Task: estimate the DFT-r2SCAN result for Ge8RuY4 (Pmm2).
Answer: formation enthalpy -0.63 eV per atom

Q: What does r²SCAN+D3(BJ) give for wurtzite indium mononitride (P6_3mc)?
A: The formation enthalpy is -0.14 eV per atom.
In experiments on it, the formation enthalpy is -4.6 kcal/mol (wurtzite, 298 K).

Q: What does r²SCAN+rVV10 give for La4O (Pm-3m)?
A: The formation enthalpy is -1.23 eV per atom.

Q: What does DFT-r2SCAN give for LuAg2O4 (I41/a)?
A: The formation enthalpy is -1.51 eV per atom.

Q: What does DFT-r2SCAN give for Ti2Ni3Sn2 (R3m)?
A: The formation enthalpy is -0.46 eV per atom.

Task: estimate the DFT-PBEsol result for HfRh (Pm-3m).
Answer: formation enthalpy -0.82 eV per atom
Experimentally, HfRh (Pm-3m) has a formation enthalpy of -191.6 kJ/mol (experimental value quoted from Topor and Kleppa).

Task: estimate the DFT-r2SCAN result for Ba2BiCuPtSb (P-6m2) (1 + 1 superlattice).
Answer: formation enthalpy -0.90 eV per atom

Q: What does HSE06+D3(BJ) give for C2F4LuSc3 (Cm)?
A: The formation enthalpy is -2.61 eV per atom.

Q: What does r²SCAN+rVV10 give for Tl4O3 (P21/m)?
A: The formation enthalpy is -0.76 eV per atom.

Q: What does DFT-r2SCAN give for Al4CuLi4Si3 (P-43m)?
A: The formation enthalpy is -0.14 eV per atom.

Q: What does DFT-r2SCAN give for AuGa2Pd (P4/mmm)?
A: The formation enthalpy is -0.28 eV per atom.

Q: What does r²SCAN-L give for VMo3B4 (P-1) (remark: doubtful: it includes the strain energy of another functional's geometry)?
A: The formation enthalpy is -0.54 eV per atom.